Within r2SCAN+rVV10, Cs4GaI5 (I4) is found to have an electric field gradient Vzz at Cs of -2.24 ×10²¹ V/m², a quadrupole asymmetry parameter for cesium of 0.87, an abs(CQ) for Cs of 0.185 MHz, a highest ν_NQR(Cs) of 0.036 MHz, an electric field gradient Vzz at Ga of -3.92 ×10²¹ V/m² and a quadrupole asymmetry parameter for gallium of 0.00. IF3 (Cmc21) was studied in r2SCAN+D3(BJ) (remark: doubtful), where its lowest optical-branch frequency at the BZ center (negative for an imaginary mode) equals 47.53 cm⁻¹. Within PBEsol, Zn3SeTe2 (P3m1) (remark: doubtful) is found to have an εs of 11.6. Within r2SCAN with spin–orbit coupling, conduction-band electrons in CaGa2Se2S2 (Cccm) is found to have a 300 K Seebeck coefficient when doped to 1e+18 carriers per cubic centimeter of -396 uV/K, a 300 K Seebeck coefficient when doped to 1e+19 carriers per cubic centimeter of -209 uV/K, a 300 K Seebeck coefficient when doped to 1e+20 carriers per cubic centimeter of -101 uV/K and a 300 K Seebeck coefficient when doped to 1e+21 carriers per cubic centimeter of -38 uV/K. Within r2SCAN, La2Pt3Al4Si2 (Cmmm) is found to have an electric field gradient Vzz at La of 7.91 ×10²¹ V/m², a quadrupole asymmetry parameter for lanthanum of 0.31, an abs(CQ) for La of 39.4 MHz, a highest ν_NQR(La) of 8.36 MHz, an electric field gradient Vzz at Si of 2.90 ×10²¹ V/m² and a quadrupole asymmetry parameter for silicon of 0.22. L12 ScIn3 was studied in r2SCAN, where its net magnetic moment μ equals 0.00 μB/atom. Within r2SCAN, LaY3Se6 (Fdd2) is found to have an E_form of -2.21 eV atom⁻¹. Within r2SCAN, AgCr4SnSe8 (F-43m) is found to have a theoretical band gap including spin-orbit coupling of 0.00 eV. W3O6(P2O7) (P21/m) was studied in r2SCAN+U, where its average volume per atom equals 13.9 A^3/atom. Experimentally, W3O6(P2O7) (Pnma) has a volume of 13.77 Å³/atom (diffraction). Cs2CaCd2S4 (C2/m) (ε = +2.4% along [100], all other strain components zero) was studied in r2SCAN, where its average distance from each atom to its closest neighbor equals 2.797 angstrom, its minimum distance from Cd to its nearest neighbors equals 2.478 angstrom and its distance from Cd to its farthest first-shell neighbor equals 2.689 angstrom. Within PBEsol, ordered In0.6Al0.4P0.4Sb0.6 (R3m) is found to have a lowest optical-branch frequency at the BZ center (negative for an imaginary mode) of 25.53 cm⁻¹. InSn2Te3 (Immm) was studied in r2SCAN+rVV10, where its density of states at the Fermi energy equals 0.37 per eV per atom. Within r2SCAN+rVV10, K2LiVSe4 (Fddd) is found to have a theoretical minimum vertical gap between the valence and conduction bands of 1.33 eV. Li2IrO4 (C2/m) was studied in r2SCAN, where its electric field gradient Vzz at Li equals -0.11 ×10²¹ V/m², its quadrupole asymmetry parameter for lithium equals 0.33, its abs(CQ) for Li equals 0.107 MHz and its highest ν_NQR(Li) equals 0.055 MHz. Within rev-vdW-DF2, NaHSe (C2/m) is found to have an E_form of -0.52 eV atom⁻¹. Experimentally, NaHSe (phase not stated) has a formation enthalpy of -27.8 kcal/mol (298 K). HfPbSe3Te (P3m1) (+2.4% equibiaxial strain in (0001)) was studied in r2SCAN+D3(BJ), where its lowest optical-branch frequency at the BZ center (negative for an imaginary mode) equals 17.60 cm⁻¹. Within PBEsol, USb2 (P4/nmm) is found to have a bulk modulus of 85 GPa. As measured, it has a bulk modulus of 68.7 GPa (tetragonal anti-Cu2Sb type, 300 K, powder X-ray diffraction in diamond anvil cell). CuO (P4_2/mmc) was studied in r2SCAN, where its electronic density of states near the Fermi level (within about 0.2 eV) equals 0.554 states/eV per atom, its average band velocity magnitude at EF equals 2.952 10⁵ m/s, its polarization-averaged intraband plasma energy equals 3.669 eV, its basal-plane Drude plasma energy ħω_p equals 3.057 eV, its c-axis Drude plasma frequency equals 4.657 eV and its orientation-averaged ρλ product equals 12.10 10⁻¹⁶ Ω m². Within DFT (HSE06), Ge2MoO6 (C2/c) is found to have a HSE06 band gap before the G0W0 quasiparticle correction of 1.77 eV. LaVOTe2 (C2/m) was studied in r2SCAN+rVV10, where its average volume per atom equals 22.7 A^3/atom. N_O in ordered Sn0.75Ge0.25O2 (Immm) (Wyck. 4h, x/a = 0, y/b = 0.2, z/c = 0.5, allowed chemical potentials that minimize the defect's E_f) was studied in r2SCAN with HSE06 band edges, where its formation energy with the Fermi level at midgap equals 2.63 eV. Within r2SCAN, harmonic, Na2Si2O5 (P2_1) is found to have a minimum optical phonon frequency at q = 0 (r2SCAN, imaginary given as negative) of 102 cm⁻¹, a max. phonon frequency at q = 0 (r2SCAN, without NAC) of 1096 cm⁻¹, a lowest cell-doubling phonon frequency (r2SCAN, negative if imaginary) of 55 cm⁻¹, a largest imaginary phonon frequency (r2SCAN, given as negative, 0 if none) of 0 cm⁻¹, a highest lattice vibrational frequency from the r2SCAN meta-GGA of 1174 cm⁻¹ and a phonon DOS centroid (r2SCAN) of 458 cm⁻¹. CuCrTaS4 (Imma) was studied in HSE06, where its theoretical energy gap equals 0.00 eV. Bi3HfNbO9 (P2_1) was studied in r2SCAN shifted to the HSE06 gap with spin–orbit coupling, where its optical absorption edge at 1 μm⁻¹ (direct transitions only) equals 3.94 eV, its theoretical blueshift of the absorption onset from the bandgap equals 0.27 eV, its optical absorption edge at 10 μm⁻¹ (direct transitions only) equals 4.40 eV, its direct contribution to the absorption coefficient at 589 nm equals 0.00 per μm and its η_max of an ideal 0.5 μm thick solar cell (direct transitions only) equals 0.1 %.